zircon-type ScAsO4 (space group I41/amd); DFT (PBEsol); volume 11.6 Å^3/atom
titanium molybdenum hafnium carbide TiMoHfC (space group P6$_3$mc); MACE-MPA-0 (machine-learned potential); volume 14.9 Å^3/atom
holmium silver fluoride HoAgF$_4$ (space group I4$_1$/amd); DFT (r2SCAN); volume 13.9 Å^3/atom
Fe$_2$HfSn intermetallic (space group Fm$\bar{3}$m); DFT (PBE); volume 15.0 Å^3/atom
NbO2F (space group Cm); DFT (r2SCAN); volume 16.4 Å^3/atom
Mg2NiMn3O8 (space group C2/m); DFT (r2SCAN); volume 10.4 Å^3/atom
tin(II) chloride (space group P$\bar{3}$m1); r2SCAN+rVV10; volume 29.6 Å^3/atom; vs observed: SnCl2 (Pnma): volume = 26.49 Å³/atom (diffraction)
rubidium yttrium mercury sulfide RbYHgS$_3$ (space group P2$_1$/m); r2SCAN+rVV10; volume 28.5 Å^3/atom
ZnCrO4 (space group Cmcm); r2SCAN+rVV10; volume 11.7 Å^3/atom
Mn2FeIr5B2 (space group P4/mbm); DFT (r2SCAN); volume 12.7 Å^3/atom
lithium lanthanum sulfide LiLaS$_2$ (space group R$\bar{3}$m); r2SCAN+rVV10; volume 22.9 Å^3/atom
BeHF (space group C2/m); r2SCAN+rVV10; volume 10.1 Å^3/atom